Within r2SCAN+rVV10, PbGeF6 (R-3) is found to have a volume per atom of 12.3 Å3/atom.

Sc2MoN4 (Fd-3m) was studied in r2SCAN, where its volume per atom equals 12.1 Å3/atom.

fersmite (CaNb<sub>2</sub>O<sub>6</sub>) was studied in r2SCAN, where its volume per atom equals 12.6 Å3/atom. Experiment gives it a volume of 12.41 Å³/atom (diffraction).

Within r2SCAN+rVV10, Ca<sub>2</sub>CuZn<sub>2</sub>P<sub>3</sub> (P6<sub>3</sub>/mmc, no. 194) is found to have a volume per atom of 18.5 Å3/atom. Measurements on it find a volume of 19.04 Å³/atom (diffraction).

Within PET-MAD-S 1.6 (machine-learned potential), SiTiN<sub>2</sub> (R-3m, no. 166) is found to have a volume per atom of 8.6 Å3/atom.

Within PBEsol, GaBP<sub>2</sub> (P-4m2, no. 115) is found to have a volume per atom of 15.5 Å3/atom.

Within r2SCAN, YAsS (P4/nmm, no. 129) is found to have a volume per atom of 20.7 Å3/atom.

Within GFN1-xTB (tight binding), Ga4P3As (P-4m2) is found to have a volume per atom of 22.9 Å3/atom.